Simulation summary

Formula & Space group & System & Theory & Remark & Result & lab value \\
\hline
RhSbO$_4$ & Imma & - & DFT-HSE06 & - & computed band gap 3.31 eV & - \\
Rb$_8$K$_8$Na$_7$InAl$_8$F$_{48}$ & Fm$\bar{3}$m & - & DFT-HSE06 & - & computed band gap 5.53 eV & - \\
Sr$_2$ZnTe$_3$ & Pnma & - & r²SCAN+rVV10 & - & Bader partial charge averaged over Sr sites 1.50 e; Bader partial charge averaged over Zn sites 0.56 e; Bader partial charge averaged over Te sites -1.18 e & - \\
amorphous Hf0.8Ti0.2O1.71N0.19 on GaN & - & - & r²SCAN with hybrid band edges & a learned potential made the glass; this method failed a lab check: barrier for electrons & electron barrier height 0.955 eV & - \\
AlVPd2 & P4/mmm, no. 123 & - & HISS & - & V/N 14.0 Å3/atom & - \\
RbTlBa$_2$Br$_6$ & R3 & - & PET-OMat-S (machine-learned potential) & - & frequency of the lowest Γ-point optical mode (negative values denote imaginary frequencies) 32.52 cm-1 & - \\
Na$_3$NpS$_4$ & P2/c & - & r²SCAN shifted to the HSE06 gap & - & real part of the refractive index for E ∥ c at 589 nm 1.66; refractive index at 589 nm normal to the bc plane 2.81; refractive index along the b axis at 589 nm 3.14 & - \\
CaVF$_6$ & P$\bar{1}$ & - & r²SCAN+U & - & bandgap pressure coefficient α$_P$ 2.9 meV/GPa; computed change in band gap per unit volumetric strain -0.01 eV; computed change in the smallest direct energy gap per unit volumetric strain -0.50 eV; d(log moment)/d(log volume) -0.01; hydrostatic bulk modulus 4.8 GPa & - \\
RbMg$_4$Mn$_6$O$_{15}$ & Im$\bar{3}$m & - & r²SCAN+U & - & d(log moment)/d(log volume) 0.32; hydrostatic bulk modulus 127 GPa & - \\
KEr$_2$CuSe$_4$ & Cmcm & - & DFT-r2SCAN & - & shear modulus of elasticity 29.8 GPa; tensile modulus 74.8 GPa; Poisson's coefficient ν 0.26; density ρ 6.25 g/cm3; hydrostatic bulk modulus 50.6 GPa; universal elastic anisotropy (A$_U$) 0.38 & - \\
Bi3AsTe2 & C2/c & - & r²SCAN+rVV10 & - & elastic stiffness C11 95.1 GPa; elastic stiffness C12 29.8 GPa; elastic stiffness C13 52.7 GPa; elastic stiffness C22 61.1 GPa; elastic stiffness C23 41.8 GPa; elastic stiffness C33 54.4 GPa & - \\
Na15CaIn4O9F11 & R3m & - & DFT-HSE06 & - & computed band gap 1.82 eV & - \\
C6H6N2O4 & Pc & - & r²SCAN+rVV10 & - & shear modulus of elasticity 8.3 GPa; tensile modulus 21.8 GPa; Poisson's coefficient ν 0.31; density ρ 1.78 g/cm3; hydrostatic bulk modulus 18.4 GPa; universal elastic anisotropy (A$_U$) 1.4 & - \\
Ba$_2$Zn$_2$I & R$\bar{3}$m & - & r²SCAN+rVV10 & - & Bader partial charge averaged over Ba sites 1.20 e; Bader partial charge averaged over Zn sites -0.77 e; Bader partial charge averaged over I sites -0.87 e & - \\
MgFeF6 & P-1 & - & DFT-HSE06 & - & largest sphere-integrated Fe moment magnitude 3.30 μB; largest sphere-integrated F moment magnitude 0.14 μB & - \\
CuGaRhO$_4$ & P4$_1$22 & T = 300 K & DFT-r2SCAN & - & percentage ratio of third-order to harmonic forces under classical thermal sampling 15; percent 4-phonon contribution to τ⁻¹ of heat-carrying phonons 10; coherence contribution to lattice thermal conductivity in percent 12 & - \\
CuGa$_4$AlTe$_8$ & P$\bar{4}$2m & - & DFT-HSE06 & - & computed band gap 0.82 eV & - \\
GaSe(0001) [P6$_3$/mmc]/WSe$_2$(0001) junction & - & - & r²SCAN+rVV10 & - & work of separation 0.256 J m-2; minimum distance across the interface d$_{min}$ 3.66 Å; interface dipole Δ -0.00106 eV & - \\
MgZr2Cu & P4mm & - & DFT-r2SCAN & - & Re(ε) at 633 nm -7.8; ε$_2$ at 633 nm 25 & - \\
Zr2SeS2 & C2/m & - & DFT-r2SCAN & - & computed band gap 0.00 eV & - \\
YCu$_2$Al$_2$ & I4/mmm & - & DFT-r2SCAN & - & imaginary dielectric function ε$_2$ (interband only) at 3 eV 10; imaginary dielectric function ε$_2$ (interband only) at 5 eV 7.3 & - \\
orthorhombic germanium disulphide & Fdd2 & - & r²SCAN+rVV10 & - & shear modulus of elasticity 14.5 GPa; tensile modulus 36.0 GPa; Poisson's coefficient ν 0.24; density ρ 2.99 g/cm3; hydrostatic bulk modulus 20.3 GPa; universal elastic anisotropy (A$_U$) 2.0 & density = 3.01 g/cm³ (orthorhombic, 298 K); GeS2 (amorphous): shear modulus = 6.06 GPa (glass, listed for glass transition range), Young's modulus = 20 GPa, bulk modulus = 13.5 GPa \\
CaPdGe2 & Immm & - & DFT-r2SCAN & - & bulk modulus 86 GPa & - \\
AlB2-type chromium diboride & - & (0001) biaxial strain, ε$_∥$ = +2%, ε$_⊥$ = 0 & vdW-DF2 & - & average DOS within approximately ±0.2 eV of the Fermi level 0.762 states/eV per atom; mean carrier speed at the Fermi energy 2.776 10⁵ m/s; spin polarization near the Fermi level 44.19 %; largest local magnetic moment (spin contribution) 1.447 μB & unstrained CrB2 (hexagonal C32 (AlB2-type), P6/mmm): ordered moment = 0.5 μB (single crystal, for Cr, neutron scattering) \\